Researchers measured PtGa (FeSi type, P213, 8 atoms per cell, X-ray diffraction) and found that its volume of the unit cell is 118 Å³.

Researchers measured MoSe2 (R3m, hexagonal axes, 9 atoms per cell, powder) and found that its volume of the unit cell is 182 Å³.

Researchers measured Cs2PtF6 (trigonal, P-3m1, Z = 1) and found that its volume of the unit cell is 168 Å³.

Researchers measured CaPd3O4 (Pm-3n, Z = 2, diffraction) and found that its volume of the unit cell is 190 Å³.

Researchers measured Ho(OH)3 (hexagonal, P63/m, Z = 2) and found that its volume of the unit cell is 119 Å³.

Researchers measured MnZn (Pm-3m, 2 atoms per cell, diffraction) and found that its volume of the unit cell is 29 Å³.

Researchers measured Er2InRu (P4/mmm, 4 atoms per cell, 293 K, diffraction) and found that its volume of the unit cell is 89 Å³.

When CaSiO3 (P21/c, 60 atoms per cell, diffraction) is measured, the volume of the unit cell is 789 Å³.

Researchers measured PrCuSn (CaIn2 type, P63/mmc, Z = 2) and found that its volume of the unit cell is 141 Å³.

Researchers measured BaMg4Si3 (P4/mmm, Z = 1, 293 K, diffraction) and found that its volume of the unit cell is 183 Å³.

When Sr2FeMoO6 (tetragonal double perovskite, I4/m, 20 atoms per cell, polycrystal, X-ray Rietveld refinement) is measured, the volume of the unit cell is 245 Å³.

When MgAu3 (Cmcm, Z = 16, diffraction) is measured, the volume of the unit cell is 1080 Å³.

Researchers measured Na (Im-3m, 2 atoms per cell, 5 K, diffraction) and found that its volume of the unit cell is 75 Å³.

Researchers measured NbSiPd (Pnma, 12 atoms per cell, Guinier powder X-ray diffraction) and found that its volume of the unit cell is 180 Å³.

When YFeO3 (Pnma, Z = 4, powder XRD) is measured, the volume of the unit cell is 224 Å³.

Researchers measured K2NiAs2 (Cmcm, 20 atoms per cell, diffraction) and found that its volume of the unit cell is 526 Å³.